Simulation summary

TiNaSe₄ [P2₁/c, #14], +1% biaxial strain in the (010) plane | hybrid DFT (HSE06) | cell volume per atom 25.5 A^3/atom [experiment: unstrained TiNaSe4 (P21/c): volume 23.86 Å³/atom (diffraction)]
Hf4Ir2Cu3 [P-3m1] | DFT (r2SCAN) | cell volume per atom 17.0 A^3/atom
GaAu₅Pd₂ [Pbam, #55] | DFT (r2SCAN) | reflectance at 450 nm 51 % | reflectance at 550 nm 57 % | reflectance at 633 nm 62 % | reflectance at 650 nm 64 %
Yb₂O₂S [P-3m1, #164], at 300 K | DFT (r2SCAN) | phonon frequency below which 50% of the heat is carried for a grain size of 100 nm 84 1/cm | phonon frequency below which 90% of the heat is carried for a grain size of 100 nm 161 1/cm